Calculated properties

HSE06 gives Lu3ScS4F4 [I4mm] a calculated band gap of 2.04 eV.
HISS gives D019 Ti3Sn [No. 194] a calculated band gap of 0.00 eV.
HSE06 predicts that Mg2ZnSe6 [No. 14] has a calculated band gap of 1.98 eV.
OFR2 gives C8H6Te2 [No. 14] (at a pressure of 2 GPa) a calculated band gap of 1.77 eV.
HSE06 predicts that HfTiZn4 [No. 47] has a calculated band gap of 0.00 eV.
r2SCAN predicts that K2NaZnH5 [No. 140] has a calculated band gap of 3.55 eV.
PBEsol+D3(BJ) gives Sn4S5Te3 [No. 156] (under uniaxial strain of -2% in the [1-100] direction) a calculated band gap of 0.00 eV.
PBEsol predicts that Ca2MnS3 [No. 164] (remark: not the ground state) has a calculated band gap of 0.46 eV.
PBEsol gives La2Ti2SiO9 [No. 12] a calculated band gap of 2.74 eV.
HSE06 predicts that Sr4RuO6 [No. 167] has a calculated band gap of 1.94 eV.
HSE06@PBE predicts that a freestanding sheet of Sn2PtS6 [No. 12] (1 monolayer) has a calculated band gap of 2.32 eV.
HSE06 gives BaTmAgSe3 [No. 63] (remark: 4f levels left out) a calculated band gap of 2.04 eV.
r2SCAN predicts that Yb2(SeO4)3 [No. 14] has a calculated band gap of 0.97 eV.
r2SCAN+U gives EuMnO3 [Pnma] a calculated band gap of 0.00 eV.
r2SCAN predicts that Li4SnSiS6 [No. 1] (+4.5% [100] uniaxial strain, lateral dimensions fixed) has a calculated band gap of 2.70 eV.
HSE06 gives Si5Ge3O16 [No. 1] a calculated band gap of 6.47 eV.
DD-PBE0 gives Mg3Hf2TiIr3Al3 [Imm2] (-0.75% biaxial strain in the (001) plane) a calculated band gap of 1.29 eV.
In experiments on VAs (Pnma), the band gap is 0 eV (metallic, no gap). r2SCAN+rVV10 predicts that vanadium arsenide (VAs) [No. 194] has a calculated band gap of 0.00 eV.
GW (G0W0 from r2SCAN) gives CdRh2S4 [No. 227] (start: r²SCAN) a calculated band gap of 1.58 eV.
Measurements on Hg3AsS4Br (P63mc) find an optical gap of 2.43 eV (taken as an indirect gap, at room temperature, from a Tauc plot of absorption, on a single crystal). r2SCAN0 predicts that Hg3AsS4Br [No. 186] (using the r²SCAN-relaxed structure) has a calculated band gap of 3.23 eV.
HSE06 predicts that K2CdPdF6 [No. 225] has a calculated band gap of 3.25 eV.
HSE06 predicts that Cs2BiS2 [No. 7] has a calculated band gap of 2.18 eV.
In experiments on Rb2TeCl6 (Fm-3m), the optical gap is 2.38 eV (300 K, diffuse reflectance). HSE06 gives vacancy-ordered double perovskite rubidium hexachlorotellurate [No. 225] a calculated band gap of 3.17 eV.
HSE06 predicts that C18H30Ag6N4O18S2 [P-1] has a calculated band gap of 3.02 eV.
HSE06 predicts that C12H12BIN2O3 [No. 2] has a calculated band gap of 3.55 eV.
HSE06 predicts that AgBiCl4 [No. 15] has a calculated band gap of 4.17 eV.
HSE06 gives KLiU2S5 [No. 140] a calculated band gap of 1.85 eV.
HSE06 gives terbium thiophosphate (TbPS4) [No. 142] (remark: 4f levels left out) a calculated band gap of 3.22 eV.
HSE06 gives calcium pyrotantalate (Ca2Ta2O7) [No. 12] a calculated band gap of 6.28 eV.
HSE06 predicts that LaYTeS [No. 160] has a calculated band gap of 0.00 eV.
Experimentally, unstrained PtCu3 (ordered L1_2, Pm-3m) has a band gap of 0 eV (metallic, no gap). PBEsol predicts that PtCu3 [No. 221] (under biaxial strain of +1% in the (110) plane) has a calculated band gap of 0.00 eV.
HSE06 gives Al2Rh4O9 [No. 165] a calculated band gap of 3.14 eV.